{"formula": "hexagonal vanadium(II) oxide", "sg": "P63mc", "experiment": "VO (Fm-3m): volume 8.57 Å³/atom (diffraction)", "xc": "HSE06 hybrid DFT", "V/N [A^3/atom]": 9.8}
{"formula": "YNiRu2Ga4", "sg": "R-3m", "xc": "r2SCAN meta-GGA", "V/N [A^3/atom]": 15.8}